DFT results

CaLaCuAg (space group F-43m); DFT (r2SCAN); bulk modulus 51 GPa
Cd2Hg2ZnTe5 (space group Cm); PET-MAD-S 1.6 (machine-learned potential); bulk modulus 40 GPa
LaMg5Cu2 (space group Immm); DFT (r2SCAN); bulk modulus 51 GPa
Mn3Co2Ge3 (space group P6_3/mcm); DFT (r2SCAN); bulk modulus 140 GPa
Co2Sn5 (space group C2/c); DFT (r2SCAN); bulk modulus 94 GPa
scheelite-type CaMoO4; rVV10; bulk modulus 84 GPa [observed: bulk modulus = 81.5 GPa (single crystal, 298 K, Reuss value from single-crystal elastic constants)]
Hf4CdC3 (space group P63/mmc); DFT (r2SCAN); bulk modulus 163 GPa
CsMg2Cl5 (space group C2); hybrid DFT (HSE06); bulk modulus 5 GPa
AuCrF6 (space group R-3); r2SCAN+U; bulk modulus 47 GPa
PtCuAl2 (space group Fm-3m); DFT (PBEsol); bulk modulus 171 GPa
Co3O4 (space group Fd-3m); r2SCAN+U; bulk modulus 220 GPa [observed: bulk modulus = 190.5 GPa (polycrystal, 295 K, resonant ultrasound spectroscopy)]
Pd2Pt3In2 (space group C2/m); DFT (r2SCAN); bulk modulus 178 GPa
Hf3N (space group P6322); HSEsol; bulk modulus 172 GPa
Al4SeS3 (space group Cm); MACE-MPA-0+D3(BJ) (machine-learned potential); bulk modulus 42 GPa
Sr2SiTe2Se2 (space group P2_1/m); r2SCAN+rVV10; bulk modulus 34 GPa
Ta4C3 (space group R-3m), cell parameters taken from Hf4C3; DFT (PBEsol); bulk modulus 145 GPa
Sr2MgAg3Sb4 (space group P-4m2); r2SCAN+rVV10; bulk modulus 57 GPa
LaNiAs (space group I4_1md); DFT (r2SCAN); bulk modulus 103 GPa
Mo5As4 (space group I4/m); DFT (r2SCAN); bulk modulus 162 GPa
Gd3Lu5O12 (space group P1); DFT (r2SCAN); bulk modulus 154 GPa
Mg(SCN)2 (space group C2/m); DFT (r2SCAN); bulk modulus 16 GPa
TiMo2B2 (space group P4/mbm); DFT (r2SCAN); bulk modulus 280 GPa
Ti4TaGe3 (space group I4/mcm); DFT (r2SCAN); bulk modulus 151 GPa
V4AuGeC2 (space group P-6m2); DFT (r2SCAN); bulk modulus 201 GPa